Calculated properties

Compound & Space group & System & Method & Remark & Result & experiment \\
\hline
triclinic ordered Te4I0.5Br0.5 & P1 & - & rev-vdW-DF2 & - & volume per atom 36 Å³/atom & - \\
orthorhombic CoSeI & Pmmn & - & r²SCAN+rVV10 & - & density ρ 6.12 g/cm³; signed distance to the hull of all other phases (positive above) 62 meV per atom; cohesion energy 3.29 eV per atom; electronic DOS g(E_F) 0.27 per eV per atom & - \\
tetragonal NiAl5 & P4/mmm & - & DFT (PBEsol) & - & frequency of the lowest Γ-point optical mode (negative values denote imaginary frequencies) 75.90 cm-1 & - \\
tetragonal Ti4RuSi3 & I4/mcm & - & DFT (PBE) & - & calculated bandgap energy 0.0 eV & - \\
NaVO2(OH)2 & Fdd2 & compare: mixture & DFT-LDA & - & DFT-LDA atomic volume 10.16 Å³/atom; energy of formation ΔE_f (DFT-LDA) -2.030 eV per atom & - \\
CaCuO2 & P4/mmm & transition: Néel & PBE+U linear response & - & θ_CW (linear response) -384 K; magnon band width W_mag (linear-response method) 586 meV & - \\
tetragonal CaNiN & P42/mmc & - & DFT (PBEsol) & - & volume per atom 14 Å³/atom & volume 14.98 Å³/atom (diffraction) \\
trigonal Li3LuF6 & P312 & - & r²SCAN+rVV10 & - & density ρ 4.88 g/cm³; cohesion energy 5.10 eV per atom & - \\
K3AuO & Pm-3m & - & r2SCAN meta-GGA & - & volume per atom 29 Å³/atom & volume 28.78 Å³/atom (diffraction) \\
trigonal AlBN2 & P3m1 & -2.4% biaxial strain in the (10-10) plane & DFT (PBEsol) & - & lattice parameter c 4.557 Å; density ρ 3.421 g/cm³; average nearest-neighbor distance 1.614 Å; minimum distance from N to its nearest neighbors 1.497 Å; maximum distance from N to its first-shell neighbors 1.855 Å; ε_zz (z normal to the (10-10) plane) 2.017 % & - \\
MnSnNP & P3m1 & -1% uniaxial strain along [1-100] & DFT (PBEsol) & - & magnetic moment per atom 0.5 μB/atom & - \\
tetragonal CaNiSi3 & P4mm & - & r2SCAN meta-GGA & - & density ρ 3.76 g/cm³; signed distance to the hull of all other phases (positive above) 191 meV per atom; cohesion energy 4.46 eV per atom; electronic DOS g(E_F) 0.41 per eV per atom & - \\
cubic Ni4Zn3Al & Im-3m & - & DFT (PBE) & - & magnetic moment per atom 0.0 μB/atom & - \\
rhombohedral TlBiS2 & R-3m & at 4 GPa & DFT (PBEsol) & doubtful & calculated bandgap energy 0.0 eV & TlBiS2 (R-3m) at ambient pressure: band gap 0.4 eV \\
B1 CaS & - & at 2 GPa & PW91 & - & electron band mass 0.41 m0 & - \\
4H-ZnS & - & started as P63mc & PW91 & - & E − E_ZB 1.61 meV per atom & - \\
tetragonal Ba & I4/mmm & - & DFT (PBEsol) & - & ρ_0λ along c 22.98 10⁻¹⁶ Ω m²; structural energy difference ΔE relative to the bcc phase 0.28 meV per atom & - \\
rhombohedral TlPdBr3 & R-3c & - & r²SCAN+rVV10 & - & density ρ 6.74 g/cm³; signed distance to the hull of all other phases (positive above) 4 meV per atom; cohesion energy 2.87 eV per atom; electronic DOS g(E_F) 0.25 per eV per atom & - \\
trigonal WSiC2 & P3m1 & - & DFT (PBEsol) & - & DOS within ~0.4 eV of E_F 0.387 states/eV per atom & - \\
cubic Ba3SbI3 & Pm-3m & - & r²SCAN+rVV10 & - & electron band mass 0.45 m0 & - \\
monoclinic ordered CuPSe0.5S0.5 & P21 & - & DD-r²SCANH with spin-orbit coupling & - & minimum direct energy gap less the fundamental gap with the dielectric-dependent hybrid DD-r²SCANH 0.00 eV & - \\
rhombohedral MgCN2 & R-3m & - & r2SCAN meta-GGA & - & shear modulus 31 GPa; modulus of elasticity 84 GPa & - \\
cubic InN & - & - & DFT (PBEsol) & - & isotropic shear modulus μ (Hill approximation) 52.70 GPa; E_VRH 139.9 GPa; elastic constant C11 172.0 GPa; elastic constant C12 115.9 GPa; elastic constant C44 80.29 GPa; ν_VRH 0.327 & - \\
Ga-doped 4H-SiC (10^18 cm⁻³) grown at 1900 °C with an anion share of 0.8 & - & - & VASP (PBEsol with hybrid band edges) & - & decimal logarithm of the hole number density per cubic centimetre 15.01; decimal logarithm of the compensation charge density in cm⁻³ 14.32; chemical potential excess over saturation -0.559 eV & - \\
ZrWAl6 & P4/mmm & - & SevenNet-l3i5 (machine-learned potential) & - & frequency of the lowest Γ-point optical mode (negative values denote imaginary frequencies) 100.6 cm-1 & - \\
tetragonal Zn2PCl & P-4m2 & - & r²SCAN+rVV10 & - & density ρ 3.84 g/cm³; cohesion energy 2.72 eV per atom & - \\
trigonal Sr3Al4Si2 & P-3m1 & - & PBEsol with the coupling to phonons & - & electronic specific heat coefficient γ 16.17 mJ/(mol K²) & - \\
TlCuHfS3 & Cmcm & - & r²SCAN+rVV10 & - & volume per atom 21 Å³/atom & - \\
trigonal Li2ThI6 & P-31m & - & r²SCAN+rVV10 & - & density ρ 5.08 g/cm³; signed distance to the hull of all other phases (positive above) 38 meV per atom; cohesion energy 3.39 eV per atom & - \\
hexagonal Na3Sb & P63/mmc & - & DFT (PBE) & - & heat of formation -0.4 eV per atom & formation enthalpy -200 kJ/mol \\
PbSi2Ge3 & I-4m2 & on the lattice of SnSi2Ge3 & DFT (PBE) & - & calculated bandgap energy 0.0 eV & - \\
orthorhombic ordered In0.5Ga0.5I & Pmma & - & r2SCAN meta-GGA & - & density ρ 5.11 g/cm³; signed distance to the hull of all other phases (positive above) 77 meV per atom; cohesion energy 2.35 eV per atom & - \\